Calculated properties

Formula  Space group  Method  Energy of Mn²⁺'s emission [eV]
Zn3O(SO4)2  C2/c  a hybrid's calculation of manganese's light (HSE06 ΔSCF on r2SCAN+U's structure, scaled to measurement)  1.645
RbTlMgSnO4  R3c  a hybrid's calculation of manganese's light (HSE06 ΔSCF on r2SCAN+U's structure, scaled to measurement)  2.19